Calculated properties

| Compound | Space group | System | Method | Remark | Result | expt. |
|---|---|---|---|---|---|---|
| half-Heusler TiCoSb | - | uniaxial [110] strain of -2% | HSE06 | - | calculated direct gap Eg,dir 2.339 eV | - |
| HfTiN | P4/nmm, no. 129 | - | PBEsol+DMFT | - | maximum PM-phase persistent d-shell moment 0.152 μ_B; max. d-shell μ_inst 1.613 μ_B; quasiparticle mass enhancement 1.179 | - |
| Mo2VTe4 | P-1, no. 2 | - | r2SCAN | doubtful | volume per atom 23.7 Å3/atom | - |
| C7H7NO4Se | P212121 | - | r²SCAN+rVV10 | - | formation energy -0.38 eV/atom | - |
| CaSn2As2 | R-3m, no. 166 | - | r2SCAN | - | volume per atom 26.4 Å3/atom | - |
| Pd2Cu3 | C2/m | - | r2SCAN | - | Drude plasma frequency calculated with r2SCAN 5.88 eV; line resistivity at 8 nm linewidth and 300 K (square cross-section, r2SCAN) 12.6 μΩ-cm; phonon contribution to the resistivity at 77 K (Ziman formula, r2SCAN meta-GGA) 0.44 μΩ-cm; Drude mean free time of electrons at 300 K from the r2SCAN functional 50.5 fs; r2SCAN phonon-limited TCR at 300 K 0.361 % per K; maximum-to-minimum directional resistivity ratio from the r²SCAN functional 1.53 | - |
| SrMg4AgIn2 | R-3m | - | r2SCAN | - | imaginary part of the dielectric constant due to interband transitions at 3 eV 8.3; imaginary part of the dielectric constant due to interband transitions at 5 eV 1.6 | - |
| ordered VW0.25Mo0.75 | Pmmm, no. 47 | - | r2SCAN | - | imaginary part of the dielectric constant due to interband transitions at 3 eV 22; imaginary part of the dielectric constant due to interband transitions at 5 eV 18 | - |
| CrRh2O6 | P42/mnm, no. 136 | - | r2SCAN | - | bulk modulus 252 GPa | - |
| Pm-3m NiAl(110) on P213 ZrOS(110) | - | - | r²SCAN+rVV10 | this method failed a lab check: work of separation | work per unit area to separate the interface into two free surfaces 1.22 J m-2 | - |
| Ni4Pt7 | P-1, no. 2 | - | HSE06 | - | calculated VBM–CBM gap 0.00 eV | - |
| SrPdP(10-10) surface | P63/mmc, no. 194 | top layer P (out of PdP), then Pd (out of PdP) and 2 Sr | r2SCAN | - | surface energy per unit area 1.24 J m-2 | - |
| V8NiPd2Pt | C2/m, no. 12 | - | r2SCAN | - | average bond length from Ni to its 12 closest atoms 2.677 Å; average bond length from Pt to its 12 closest atoms 2.699 Å | - |
| CaBe8N6 | R-3, no. 148 | - | r2SCAN | - | volume per atom 8.5 Å3/atom | - |
| fcc Al(100)/orthorhombic YF3(010) interface | - | - | r²SCAN+rVV10 with HSE06 band edges | this method failed a lab check: a barrier's change between two metals on one substrate | barrier height ΦBn 3.09 eV; barrier height ΦBp 7.22 eV | - |
| VP2O7 | P21 | P 2p core level, reference: CoP, in space group 62 | r2SCAN | - | binding energy below the valence band edge 132.36 eV; XPS binding energy shift 2.86 eV; core-level binding energy shift due to initial-state effects 0.54 eV; final-state contribution to the CLS 2.32 eV | - |
| RuBi4Br2 | C2/m, no. 12 | - | r²SCAN and r²SCAN+rVV10 | - | ε(0) 17.5 | - |
| TiTe3 | P21/m, no. 11 | - | r²SCAN+rVV10 | - | plasma energy along the a direction 5.71 eV; plasma frequency ωp along b 2.60 eV; c-axis plasma frequency 1.17 eV; ωp (maximum over directions) 5.71 eV | - |
| C-type Lu2O3 | - | Ce(Lu), 8a (0, 0, 0) | r²SCAN with HSE06 band edges | - | zero-phonon line (ZPL) for hole capture at q = 0 3.31 eV; relaxation energy for hole capture in charge state 0 1.00 eV; ⟨ħω⟩ (h⁺ capture, initial q = 0) 61 meV; S (Huang–Rhys, lower bound) for h⁺ capture at q = 0 16.4; classical activation barrier to radiationless hole capture at a centre of charge 0 1.32 eV; luminescence band maximum for radiative capture of a hole by the defect with charge 0 2.30 eV | - |
| HfTiZnIn | P4mm | +2.4% biaxial strain in the (001) plane, other dimensions held | PBEsol | doubtful: differences from other cells or methods may come from unequal k-meshes, smearings or other settings; without LO-TO splitting | highest Γ-point phonon frequency 207 cm⁻¹ | - |
| Ga-jadeite (NaGaSi2O6) | - | - | r2SCAN | - | oxygen 2p occupation number per atom 5.1; centroid of the occupied O 2p PDOS (E_VBM = 0) -2.52 eV | - |
| monoclinic Y2GeO5(10-1) with a cubic ScSb(100) overlayer | - | - | r²SCAN+rVV10 | - | shortest interfacial contact distance 2.00 Å; potential step due to the interface dipole 0.57 eV | - |
| RbMnBr4 | C2/c | - | HSE06 | - | calculated VBM–CBM gap 0.73 eV | - |
| rock-salt ZnSe | - | - | r2SCAN | - | CIELAB lightness L* 65; redness (a*) -3; CIE b* -5; CIELAB chroma 6 | - |
| AlB2-type NbB2 | P6/mmm, no. 191 | - | optB88-vdW | - | density of electronic states g(E) within roughly 0.4 eV on either side of the Fermi level 0.352 states/eV per atom | - |
| zinc-blende BP | - | - | RPBE | without LO-TO splitting | highest Γ-point phonon frequency 791 cm⁻¹ | highest zone-centre phonon = 794 cm⁻¹ (zinc blende, 300 K, Raman scattering) |
| Sr(SCN)2 | C2/c, no. 15 | Cl(S), in equilibrium with the competing phases the host would decompose into | r²SCAN with HSE06 band edges | - | formation energy with the Fermi level at midgap 1.79 eV | - |
| Rb2NpI4Cl2 | C2/m, no. 12 | - | r²SCAN+rVV10 | - | volume per atom 38.9 Å3/atom | - |
| ZnP2 | Pna21, no. 33 | - | HSE06 | - | calculated Eg (direct) 2.55 eV; calculated Eg (with SOC) 2.16 eV | ZnP2 (P41212): smallest direct gap = 2.46 eV (optical spectra); ZnP2 (P43212): band gap = 2.1 eV (single crystal, indirect gap) |
| ordered Ba0.5Sr0.5As3 | Cm, no. 8 | - | r²SCAN+rVV10 | - | density of states at the Fermi energy 0.061 per eV per atom | - |
| In5S5Br | Pmn21, no. 31 | - | r²SCAN+rVV10 | - | maximum M2 (longitudinal acoustic mode) 157.96 10⁻¹⁵ s³/kg; Brillouin figure (n⁷p²/ρv)_max 3070 10⁻⁹ m² s/kg; orientation-averaged dn/dp 44.31 10⁻³ per GPa; largest stress-optical coefficient 13.64 per TPa | - |
| KLaP4O12 | P21, no. 4 | - | r2SCAN | - | C44 26.0 GPa; C55 46.2 GPa; C66 36.8 GPa; C15 -6.1 GPa; C25 -9.2 GPa; C35 -0.8 GPa | - |